DFT results

At the r²SCAN+rVV10 level, Al2MgP2 [P63/mmc, no. 194] shows a magnetization M of 0.0 μ_B/atom.
At the DFT (PBEsol) level, Cr3Si-type AuV3 shows a volume of 14 A^3/atom. In experiments on AuV3 (Pm-3m), the volume is 15.57 Å³/atom (diffraction).
At the r²SCAN+rVV10 level, Te3Zr [P21/m, no. 11] shows an exfoliation energy normalised by in-plane area of 23.5 meV/Å² and an exfoliation energy excluding the vdW contribution of 6.6 meV/Å².
According to r2SCAN meta-GGA, LaTa5W3Zr [P4/nmm, no. 129] (non-spin-polarized) has a formation energy of 0.0 eV per atom.